Simulation summary

When lanthanum(III) molybdate (La2Mo3O12) (space group P-421m) is calculated with r2SCAN, the compression modulus is 52 GPa.
When Pb2Te3 (space group P1) is calculated with SevenNet-l3i5 (machine-learned potential), the compression modulus is 18 GPa.
When Er3O4I (space group P4/mmm) is calculated with r2SCAN, the compression modulus is 73 GPa.
We ran r2SCAN on H5K3Zn (space group I4/mcm) and found that its compression modulus is 18 GPa.
We ran r2SCAN on GaO4TlZn (space group R3m) and found that its compression modulus is 165 GPa.
When Ge4Y3Zn2 (space group C2/m) is calculated with r2SCAN, the compression modulus is 82 GPa.
When AlCu2Sr (space group R-3m) is calculated with HSE06, the compression modulus is 52 GPa.
We ran PBEsol on boron suboxide (B6O) (space group R-3m) and found that its compression modulus is 233 GPa. When it is measured, the bulk modulus is 243 GPa (polycrystal, 99% dense, pulse-echo ultrasound).
When Br6CaMgTl2 (space group R-3) is calculated with r2SCAN, the compression modulus is 24 GPa.
When Co2Si2V (space group I4/mmm) is calculated with PET-OMat-S (machine-learned potential), the compression modulus is 188 GPa.
When Mn5Si (space group C2/m) is calculated with r2SCAN, the compression modulus is 114 GPa.
When Al5LaRu2 (space group Immm) is calculated with r2SCAN, the compression modulus is 92 GPa.